Y4AuC2 (Cmcm) by r2SCAN → energy above the convex hull 62 meV atom⁻¹, cohesive energy 5.54 eV/atom, DOS(EF) 0.47 per eV per atom, Sommerfeld parameter γ from the bare DOS at EF 7.70 mJ/(mol K²), density 6.55 g/cc, spin-orbit-corrected formation energy per atom -0.538 eV/atom
Ti4NbPd3 (P4/mmm) by r2SCAN → energy above the convex hull 50 meV atom⁻¹, cohesive energy 5.08 eV/atom, DOS(EF) 0.79 per eV per atom, Sommerfeld parameter γ from the bare DOS at EF 14.96 mJ/(mol K²), density 7.78 g/cc
Pt2Sn3 (P63/mmc) by r2SCAN → energy above the convex hull 0.0 meV atom⁻¹, cohesive energy 4.74 eV/atom, DOS(EF) 0.30 per eV per atom, Sommerfeld parameter γ from the bare DOS at EF 3.55 mJ/(mol K²), density 11.48 g/cc, spin-orbit-corrected formation energy per atom -0.485 eV/atom
niobium digermanide (NbGe2) (I4/mmm), biaxially strained by -1.5% in the (001) plane by PBEsol+DMFT → γ 2.181 mJ/(mol K²) [measured: NbGe2 (P6222): Sommerfeld coefficient 7.35 mJ/(mol K²) (by heat capacity, on a single crystal)]
LaCuBN (P4/nmm) by r2SCAN → lowest zone-center optical phonon frequency (negative if imaginary) 108.6 cm-1, mean coefficient of linear thermal expansion at room temperature 11.15 ppm/°C, mean Gruneisen parameter ⟨γ⟩ (300 K) 1.800, Cp at room temperature 85.04 J/(mol K), 298.15 K entropy 100.44 J/(mol K)
MgNb2O5 (Cmcm) by PBEsol+DMFT → γ 5.016 mJ/(mol K²)
NaBaPt2Pb4 (Amm2) by r2SCAN → energy above the convex hull 2 meV atom⁻¹, cohesive energy 3.72 eV/atom, DOS(EF) 0.33 per eV per atom, Sommerfeld parameter γ from the bare DOS at EF 6.16 mJ/(mol K²), density 10.55 g/cc, spin-orbit-corrected formation energy per atom -0.475 eV/atom
Hf6Ni16Si7 (Fm-3m) by r2SCAN → constant-volume heat capacity at 50 K 119 J/(mol K), constant-volume heat capacity at 100 K 357 J/(mol K), constant-volume heat capacity at 200 K 577 J/(mol K), constant-volume heat capacity at 298 K 650 J/(mol K), constant-volume heat capacity at 600 K 705 J/(mol K), constant-volume heat capacity at 1000 K 716 J/(mol K)
TiTa2Se4 (C2/m) by PBEsol+DMFT → γ 37.135 mJ/(mol K²)
AuSb2 with Ni on 2 of 8 Au sites and Sn on 3 of 16 Sb sites by r2SCAN → relative volume of formation -7.51 %, ΔHf -0.115 eV/atom, energy with respect to the most stable combination of other phases 0.0049 eV/atom
Ti5NbC6 (C2/m) by r2SCAN → energy above the convex hull 0.0 meV atom⁻¹, cohesive energy 7.24 eV/atom, DOS(EF) 0.19 per eV per atom, Sommerfeld parameter γ from the bare DOS at EF 5.4 mJ/(mol K²), density 5.42 g/cc
Sr9Sn3N2 (P-3m1) by r2SCAN → energy above the convex hull 0.0 meV atom⁻¹, cohesive energy 3.33 eV/atom, DOS(EF) 0.49 per eV per atom, Sommerfeld parameter γ from the bare DOS at EF 16.2 mJ/(mol K²), density 4.45 g/cc, spin-orbit-corrected formation energy per atom -0.793 eV/atom